Formula, Symmetry, System, experiment, Method, Remark, Result
amorphous Si4O5N2, -, "Zr on Si's site, mean over sites", -, HSE, this method missed its lab check in oxides; a learned potential made the glass; HSE06 spreads holes too much in silica; only 3 of 6 sites gave a value, vertical trap level above the valence band edge for q = -1 → 0 3.59 eV; energy separation from the vertical -1 → 0 level up to the conduction band edge 1.96 eV
La2Si2O7, P1, calculated at 300 K, -, r²SCAN, -, a-axis lattice thermal conductivity of a single 100 nm grain 1.9 W/m-K; lattice thermal conductivity κL of an individual 100 nm crystallite along the b axis 1.6 W/m-K; phonon thermal conductivity in the c direction inside one 100 nm grain 1.4 W/m-K
(101)-oriented Sn2KCl5 surface, I4/mcm, "a half-occupied layer of Cl termination above Cl and Sn, from the bulk band edges", -, r2SCAN+rVV10, -, surface ionisation energy 6.5 eV
HfO2, P42/nmc, -, HfO2 (phase not stated): formation enthalpy -1140 kJ/mol, r2SCAN+rVV10, -, ΔHf -3.8 eV atom⁻¹
InZn6La2, P-3m1, -, -, r²SCAN, -, spectral width of the hyperbolic regime 0.00 eV; average imaginary part of the interband relative permittivity (800–2500 nm) 48
NiH10P4O16, P-1, -, -, r2SCAN+U+rVV10, -, calculated band gap 4.9 eV
C12H23PSe, P-1, -, -, r2SCAN+rVV10, -, number of 2p electrons per carbon atom in filled states 3.3; number of 1s electrons per hydrogen atom in filled states 0.7; normalized first moment of the occupied H 1s projected density of states about the VBM -5.27 eV; number of 3p electrons per phosphorus atom in filled states 2.7; number of 4p electrons per selenium atom in filled states 4.7; normalized first moment of the occupied Se 4p projected density of states about the VBM -0.82 eV
Cu5Pd3, Cmmm, uniaxial strain ε = +2.4% along [001], -, MEAM (force field), -, frequency of the lowest Γ-point optical mode (negative values denote imaginary frequencies) 81.82 cm^-1
ThAs2, Pnma, -, -, HSE06 + spin-orbit coupling, -, undoped electrical conductivity over relaxation time at 300 K 15 ×10¹⁸ per Ω m s; undoped electrical conductivity over relaxation time at 600 K 18 ×10¹⁸ per Ω m s; undoped electrical conductivity over relaxation time at 900 K 22 ×10¹⁸ per Ω m s
Mg2RuGa3, P63/mmc, -, -, r²SCAN, -, number of 4d electrons per ruthenium atom in filled states 7.7; occupied Ru 4d band center relative to the Fermi level -2.18 eV; number of 4s electrons per gallium atom in filled states 1.1; occupied Ga 4s band center relative to the Fermi level -6.91 eV; number of 4p electrons per gallium atom in filled states 2.6; occupied Ga 4p band center relative to the Fermi level -3.85 eV
SrAsS3, P1, -, -, r2SCAN+rVV10, -, ΔHf -1.0 eV atom⁻¹
MoN, P63/mmc, -, -, r²SCAN, -, nearest-neighbour Mo–N distance 2.14 angstrom
MnY3O6, Cmc21, -, -, r2SCAN+U, -, F_vib(50 K) 60 meV atom⁻¹; F_vib(100 K) 59 meV atom⁻¹; F_vib(200 K) 50 meV atom⁻¹; F_vib(298 K) 33 meV atom⁻¹; F_vib(600 K) -57 meV atom⁻¹; F_vib(1000 K) -231 meV atom⁻¹
Al6Fe5, Immm, -, -, GGA-PBEsol, -, volume 13 A^3/atom
BiCaO2Cl, P21/m, calculated at 300 K, -, r²SCAN, -, lattice thermal conductivity κL 3.1 W/m-K; lattice thermal conductivity κ_pure of isotopically pure material 3.1 W/m-K; phonon thermal conductivity κph in grains of size 100 nm 2.3 W/m-K; lattice contribution to the thermal diffusivity 1.7 mm²/s; heat capacity at constant volume (Cv) 1.80 MJ/(m³ K); specific-heat-weighted anharmonic phonon linewidth in percent of frequency 3.4
PrYbS3, Cmcm, at 300 K, -, r²SCAN, "metallic, and in good metals electrons carry most of the heat; the lattice part leaves out scattering by electrons, so may be too high", lattice thermal conductivity κL 2.9 W/m-K; lattice thermal conductivity κ_pure of isotopically pure material 2.9 W/m-K; phonon thermal conductivity κph in grains of size 100 nm 2.0 W/m-K; lattice contribution to the thermal diffusivity 1.8 mm²/s; heat capacity at constant volume (Cv) 1.64 MJ/(m³ K); specific-heat-weighted anharmonic phonon linewidth in percent of frequency 1.7
Bi(SO3)F, P21/m, -, -, r²SCAN, -, number of 6s electrons per bismuth atom in filled states 1.9; normalized first moment of the occupied Bi 6s projected density of states about the VBM -8.43 eV; number of 6p electrons per bismuth atom in filled states 1.1; normalized first moment of the occupied Bi 6p projected density of states about the VBM -4.97 eV; number of 3p electrons per sulfur atom in filled states 2.1; normalized first moment of the occupied S 3p projected density of states about the VBM -5.23 eV
ZrHfCa2O6, P21/c, Al-for-Hf substitution, -, r2SCAN with HSE06 band edges, further charges may be stable, "zero-phonon line energy E_ZPL for capture of an electron by the defect with charge 0 4.67 eV; relaxation energy E_rel (electron capture, initial charge 0) 1.33 eV; mean phonon energy of the q → q − 1 electron-capture transition with q = 0 59 meV; Huang–Rhys factor (lower bound) for electron capture in the 0 charge state 22.6; classical ΔEb for nonradiative electron capture at charge 0 2.08 eV; peak photon energy emitted if electron capture by the 0 charge state is radiative 3.34 eV"
C49 HfSi2, Cmcm, "neutral Si vacancy, site 4c at 0 0.45 0.25, Si-rich", -, r²SCAN, -, unrelaxed defect formation energy 1.04 eV
Rb3Bi(PO4)2, P-3m1, -, -, r²SCAN, -, main component Vzz of the EFG tensor at Bi 12.3 ×10²¹ V/m²; Bi quadrupolar asymmetry parameter ηQ 0.00; Bi quadrupolar coupling magnitude 126 MHz; highest NQR transition frequency for Bi 21.0 MHz; main component Vzz of the EFG tensor at P -2.88 ×10²¹ V/m²; P quadrupolar asymmetry parameter ηQ 0.00
Rb2UO2Cl4, C2/m, -, -, r2SCAN+rVV10, -, calculated spin-orbit-corrected direct band-gap energy 2.23 eV
cubic CdCsCl3, -, -, -, r²SCAN, -, frequency of the lowest Γ-point optical mode (negative values denote imaginary frequencies) 53.32 cm^-1
(110)-oriented GaInO2 surface, Ima2, -, -, r²SCAN, -, surface energy per unit area 0.5 J/m^2
Rh5Al, Cmmm, -, -, r2SCAN+SOC, -, DOS within ~0.2 eV of EF 1.074 states/eV per atom
P4S3, Pnma, -, -, r2SCAN+rVV10, -, splitting of the top two valence bands 0.00 eV
Pt2PbO6, P-31m, -, -, r²SCAN, -, minimum site-exchange energy of two unlike atoms 1.93 eV
Hf2Mn3Ir, R-3m, spins 120° order, -, AM05, doubtful: it includes the strain energy of another functional's geometry, energy relative to the ferromagnetically initialized state -15.43 meV per Mn atom
Ac2H2TeS, P-3m1, -, -, r²SCAN, -, calculated band gap 2.5 eV
UTl3, Pm-3m, -, volume 25.54 Å³/atom (diffraction), GGA-PBEsol, -, volume 25 A^3/atom
Hg2Cd5S6Se, Imm2, uniaxial strain ε = -2% along [100], -, Stillinger-Weber (force field), without LO-TO splitting, maximum zone-center phonon frequency (no LO-TO splitting) 382 cm^-1
CsKPtH2, R3m, -, -, TM, -, volume 28 A^3/atom
Sr3Si2As4, C2/c, calculated at 600 K, -, r2SCAN+rVV10, -, median mean free path of heat-carrying phonons 17 nm; κ-weighted median phonon speed 2.3 km/s; τ_median of heat-conducting phonons 5.7 ps